hexagonal Li6Pt2Sn (P6/mmm) by DFT (r2SCAN) -> density 6.97 g cm⁻³, ΔE vs. competing phases -1 meV atom⁻¹, E_coh 3.22 eV atom⁻¹, electronic density of states at the Fermi level N(E_F) 0.23 per eV per atom
wurtzite-derived zinc silicon nitride by PET-OMat-S (machine-learned potential) -> formation energy per atom -0.84 eV atom⁻¹
zinc-blende aluminum arsenide (F-43m), +3% uniaxial strain parallel to [001] by SevenNet-0 (machine-learned potential) -> lowest optical phonon frequency at Γ (imaginary shown as negative) 280.9 cm-1
hexagonal V5CN4 (P-6m2) by DFT (r2SCAN) -> density 6.22 g cm⁻³, E_coh 6.13 eV atom⁻¹, electronic density of states at the Fermi level N(E_F) 0.316 per eV per atom
Mo3ReS8 (Pm), sheet, 2 layers by PBE+D3(BJ) -> cleaving energy 0.60 J/m^2
Ti3Nb2BP3 (P63/mcm) by a learned potential, quasi-harmonic to first order, on a structure that the potential relaxed and DFT didn't -> MLIP-predicted CLTE at T = 300 K, averaged over the three axes 9.1 10⁻⁶/K, mean α_L (ML potential, 300–1000 K) 10.0 10⁻⁶/K, average Grüneisen parameter at 300 K from a machine-learning potential 1.98, thermal pressure coefficient αK_T at 300 K (MLIP) 5.13 MPa/K, linear thermal expansion coefficient along the a axis at 300 K from a machine-learning potential 5.6 10⁻⁶/K, coefficient of thermal expansion in the b direction at 300 K calculated with a machine learning interatomic potential 5.6 10⁻⁶/K
monoclinic TlZnMoO4(OH) (P2_1) by DFT (r2SCAN) -> electronic contribution to the dielectric constant from r2SCAN 3.78
monoclinic BiSb2S2 (C2/m) by r2SCAN+D4 -> density 6.18 g cm⁻³, ΔE vs. competing phases 25 meV atom⁻¹
GaAlN2 (P4/mmm), +0.75% uniaxial strain along [110] by DFT (PBEsol) -> lattice parameter a 2.936 angstrom, c-axis length 4.137 angstrom, density 5.806 g cm⁻³, avg. NN distance r_NN 2.066 angstrom, shortest Ga nearest-neighbour distance 2.066 angstrom, largest Ga–ligand distance in the first coordination shell 2.086 angstrom
tetragonal Fe2NiPd (P4/mmm) by DFT (PBE) -> largest local moment 2.84 μB, saturation magnetization 1.52 T, absolute value of the spin polarization at E_F 53 %, min(E_non-FM) − E_FM 85 meV per magnetic atom
RbGeBr3 (R3m), carriers: electrons by a calculation of masses (PBEsol's bands fitted to HSE06's, with spin-orbit coupling) -> smallest HSE06 direct gap between the first and second conduction bands near the band edge 0.15 eV
triclinic Cs2GeSbAs (P-1) by r2SCAN+rVV10 -> V/N 38.5 Å³ per atom
monoclinic Na2PdP2S6 (C2/m) by G0W0 with the Bethe-Salpeter equation (from r2SCAN) (remark: estimated for the indirect exciton, with the direct one at 1.87 eV) -> computed optical energy gap from BSE on top of G0W0 1.57 eV
monoclinic K2PbGeH6 (Pm) by r2SCAN+rVV10 -> formation energy per atom -0.12 eV atom⁻¹
TiV3O8 (Cm) by DFT (PBE) -> density of states within about 0.4 eV of the Fermi energy 0.386 states/eV per atom, spin polarization near E_F 89.24 %, largest local magnetic moment (spin contribution) 0.978 μB
metacinnabar (mercury sulfide) by DFT (PBE) -> V/N 27.0 Å³ per atom [observed: volume = 25.05 Å³/atom (diffraction)]
tetragonal KLiI2 (P4/mmm) by DFT (PBE) -> V/N 38.3 Å³ per atom
zinc-blende cadmium selenide, -0.8% uniaxial strain parallel to [001] by PW91 -> effective mass of electrons 0.05 m_e [observed: CdSe (F-43m): electron mass = 0.119 m_e (film, doped, 10.5 nm, 4.2 K, cyclotron resonance)]
rhombohedral arsenic triselenide (R-3m), temperature: 600, doping: 20 by DFT (r2SCAN) -> computed band gap with SOC (negative for band overlap) 0.30 eV
cubic gallium nitride, neutral N(i) center, supercell size: 32 atoms by DFT (PBEsol) -> total spin magnetic moment of the cell 1.066 μB, largest local magnetic moment (spin contribution) 0.293 μB
NaBeP (P63/mmc) by DD-r2SCANH -> DD-r2SCANH minimum direct gap minus fundamental gap 0.53 eV
monoclinic Li4CrO5 (C2/c) by DFT (r2SCAN) -> lattice contribution to the thermal conductivity at 300 K, maximized over direction (Boltzmann equation, r2SCAN functional) 11.65 W m⁻¹ K⁻¹, MFP below which phonons contribute 50% of κ_lat at 300 K (r²SCAN, BTE) 26.5 nm, isotopically pure average lattice thermal conductivity at 300 K (r2SCAN, BTE) 7.62 W m⁻¹ K⁻¹, four-phonon scattering rate of heat-carrying phonons normalized to their total rate at 300 K (Boltzmann equation, r2SCAN functional) 6 %
orthorhombic CsLaMgTe2S (Cmcm) by DFT (r2SCAN) -> density 4.39 g cm⁻³, ΔE vs. competing phases 61 meV atom⁻¹, E_coh 3.98 eV atom⁻¹
hexagonal titanium monosulfide (P6_3/mmc), (10-10) surface plane, 5.6-Å-thick slab by DFT (PBE) -> avg. NN distance r_NN 2.425 angstrom, film thickness measured between the outermost atomic centers 4.730 angstrom, shortest nearest-neighbor distance 2.408 angstrom
orthorhombic Na3AgS2 (Ibam) by hybrid DFT (HSE06) -> V/N 23.3 Å³ per atom [observed: volume = 23.06 Å³/atom (diffraction)]
triclinic Hg3Sb2O2F8 (P-1) by r2SCAN+rVV10 with independent particles and HSE06's gap, at long wavelengths -> long-wavelength birefringence in the independent-particle approximation 1.028, zero-frequency IPA refractive index n(0) 2.18
hexagonal indium selenoiodide (P6_3mc) by r2SCAN+rVV10 -> V/N 34.1 Å³ per atom [observed: InSeI (I41/a): volume = 36.45 Å³/atom (diffraction)]
AlB2-type lutetium disilicide by DFT (r2SCAN) -> total solar absorptance of a smooth, flat surface 29 %, plasmonic quality factor −ε_1/ε_2 at 633 nm 0.73, reflectance R at λ = 633 nm 71 %, daylight transmittance at a film thickness of 10 nm 17 %
trigonal WTa2 (P-3m1) by DFT (PBEsol) -> phonon-limited basal-plane resistivity at 300 K 10.71 μΩ-cm, phonon-limited resistivity along the c axis at 300 K 11.19 μΩ-cm, total EPC strength λ 0.557, electronic MFP λ_e (T = 300 K) 6.574 nm
rhombohedral potassium niobate by DFT (r2SCAN) -> density 4.60 g cm⁻³, ΔE vs. competing phases -150 meV atom⁻¹ [observed: KNbO3 (distorted perovskite, Amm2): density = 4.62 g/cm³]
tetragonal Na2Hg3PbBi4 (P4/mmm), wavelength: 633, thickness: 10 by DFT (PBEsol) -> lowest of the three principal plasma energies 2.26 eV, intermediate-to-maximum principal plasma frequency ratio 1, reflectance R at λ = 633 nm 68 %, plasmonic quality factor −ε_1/ε_2 at 633 nm 0.61, lightness L* 88, a* value -2
Ga2BAs2Sb (I-4m2) by PET-OMAD-S (machine-learned potential) -> stiffness matrix element C44 47.91 GPa, VRH Poisson's ratio 0.278, calculated Vickers hardness (empirical relation) 5.850 GPa, aggregate compressional wave velocity V_P 4.761 km s⁻¹, S-wave velocity of the polycrystalline material 2.640 km s⁻¹, θ_D from the mean sound velocity 317.3 K